Q: What does WC give for Ca2Rh3Ni [R-3m] (-1% uniaxial strain along [1-100])?
A: The electronic density of states near the Fermi level (within about 0.2 eV) is 0.914 states/eV per atom.

Q: What does OFR2 give for Se4 Te2 V2 W1 [P3m1, trigonal] (no spin)?
A: The electronic density of states near the Fermi level (within about 0.2 eV) is 0.971 states/eV per atom.

Task: estimate the r2SCAN+rVV10 result for Pb4 Sr1 [I4/mmm, tetragonal].
Answer: electronic density of states near the Fermi level (within about 0.2 eV) 0.345 states/eV per atom

Q: What does DFT (PBEsol) give for PdCuAuIn [Pmmm] (at 4.5 GPa)?
A: The electronic density of states near the Fermi level (within about 0.2 eV) is 0.347 states/eV per atom and the avg. Fermi velocity vF is 7.864 10⁵ m/s.

Q: What does r2SCAN+rVV10 give for Al1 La2 Si2 [Immm, orthorhombic]?
A: The electronic density of states near the Fermi level (within about 0.2 eV) is 0.670 states/eV per atom.

Task: estimate the optB86b-vdW result for the (101) surface of Al5 Nb1 Ni4 [P4/mmm, tetragonal] (8.4 Å film).
Answer: electronic density of states near the Fermi level (within about 0.2 eV) 0.594 states/eV per atom

Q: What does HSE06 hybrid DFT give for the (110) surface of Cu2 Mo1 Pt3 [P4/mmm, tetragonal] (11.7 Å film)?
A: The electronic density of states near the Fermi level (within about 0.2 eV) is 0.577 states/eV per atom.

Task: estimate the r2SCAN-L result for Cu3 Mg2 S4 Te1 [R3m, rhombohedral] (-1.5% uniaxial strain along [0001]).
Answer: electronic density of states near the Fermi level (within about 0.2 eV) 0.707 states/eV per atom

Task: estimate the DFT (PBEsol) result for Li6 Pd1 [R-3m, rhombohedral].
Answer: electronic density of states near the Fermi level (within about 0.2 eV) 0.366 states/eV per atom

Q: What does r2SCAN+D3(BJ)-ATM give for Al1 Ca1 Ge1 Pd1 [R3m, rhombohedral]?
A: The electronic density of states near the Fermi level (within about 0.2 eV) is 0.507 states/eV per atom, the avg. Fermi velocity vF is 5.201 10⁵ m/s, the unscreened plasma energy averaged over polarisation directions is 4.725 eV, the ab-plane unscreened plasma frequency is 4.931 eV, the intraband plasma frequency ωp (E ∥ c) is 4.282 eV and the ρ × λ (directional average) is 13.44 10⁻¹⁶ Ω m².

Task: estimate the r2SCAN+SOC result for the (010) surface of Al8 Cu1 Rh2 [C2/m, monoclinic] (6.8 Å film).
Answer: electronic density of states near the Fermi level (within about 0.2 eV) 0.450 states/eV per atom

Task: estimate the HSE06 hybrid DFT result for LaCuAu2 [I4/mmm].
Answer: electronic density of states near the Fermi level (within about 0.2 eV) 0.432 states/eV per atom and avg. Fermi velocity vF 7.208 10⁵ m/s

Q: What does r2SCAN+SOC give for Ag1 In4 Li1 Pb2 Sr2 [Amm2, orthorhombic]?
A: The electronic density of states near the Fermi level (within about 0.2 eV) is 0.179 states/eV per atom.

Task: estimate the DFT (PBEsol) result for Si1 Ti2 [P4/nmm, tetragonal].
Answer: electronic density of states near the Fermi level (within about 0.2 eV) 0.873 states/eV per atom, unscreened plasma energy averaged over polarisation directions 3.560 eV, ab-plane unscreened plasma frequency 3.832 eV, intraband plasma frequency ωp (E ∥ c) 2.939 eV, ρ × λ (directional average) 12.77 10⁻¹⁶ Ω m² and ρλ perpendicular to the c-axis 11.42 10⁻¹⁶ Ω m²

Q: What does DFT (PBEsol) give for Au1 Ge1 Y2 [Amm2, orthorhombic] (on the lattice of Y2PdGe)?
A: The electronic density of states near the Fermi level (within about 0.2 eV) is 0.547 states/eV per atom and the avg. Fermi velocity vF is 3.379 10⁵ m/s.

Q: What does SG4 give for N2 Nb1 Y1 [R-3m, rhombohedral]?
A: The electronic density of states near the Fermi level (within about 0.2 eV) is 0.359 states/eV per atom and the avg. Fermi velocity vF is 5.626 10⁵ m/s.

Q: What does DFT (PBEsol) give for Al3 Co2 Pd1 Zr3 [P-62m, hexagonal]?
A: The electronic density of states near the Fermi level (within about 0.2 eV) is 0.552 states/eV per atom, the shear modulus (VRH average) is 64.00 GPa, the VRH Young's modulus is 168.4 GPa, the second-order elastic constant C11 is 237.0 GPa, the second-order elastic constant C12 is 87.83 GPa and the second-order elastic constant C13 is 135.3 GPa.

Task: estimate the r2SCAN meta-GGA result for Al1 Cu1 Ir1 Pd1 [F-43m, cubic] (+1% uniaxial strain along [110], other dimensions held).
Answer: electronic density of states near the Fermi level (within about 0.2 eV) 0.359 states/eV per atom, avg. Fermi velocity vF 5.695 10⁵ m/s, strain energy per atom 1.422 meV per atom and uniaxial stress (tension positive) 3.350 GPa

Task: estimate the DFT (PBEsol) result for Al4 Ca1 Cu1 Ge2 [R-3m, rhombohedral].
Answer: electronic density of states near the Fermi level (within about 0.2 eV) 0.206 states/eV per atom

Task: estimate the LDA+SOC result for Heusler TiCo2Al [Fm-3m] (+3% uniaxial strain along [001], other dimensions held).
Answer: electronic density of states near the Fermi level (within about 0.2 eV) 0.842 states/eV per atom, highest spin magnetic moment among all atomic sites 0.281 Bohr magnetons and magnitude of the largest atomic orbital magnetic moment 0.004 Bohr magnetons
Experimentally, unstrained TiCo2Al (Fm-3m) has an ordered moment of 0.35 μB (for Co).

Task: estimate the r2SCAN meta-GGA result for Lu2AsBi [R-3m] (+2.4% biaxial strain in the (0001) plane, other dimensions held).
Answer: electronic density of states near the Fermi level (within about 0.2 eV) 0.124 states/eV per atom, strain energy per atom 14.85 meV per atom and mean in-plane stress σ∥ (positive = tensile) 3.627 GPa

Q: What does AM05 give for C15 ScAl2 [Fd-3m, cubic] (on the lattice of UAl2)?
A: The electronic density of states near the Fermi level (within about 0.2 eV) is 0.637 states/eV per atom.

Task: estimate the DFT (PBEsol) result for the (311) surface of Ir3 Nb1 [Pm-3m, cubic] (5.9 Å film).
Answer: electronic density of states near the Fermi level (within about 0.2 eV) 1.146 states/eV per atom

Task: estimate the r2SCAN+rVV10 result for Sc3RhAl3Si2 [P-62m].
Answer: electronic density of states near the Fermi level (within about 0.2 eV) 0.322 states/eV per atom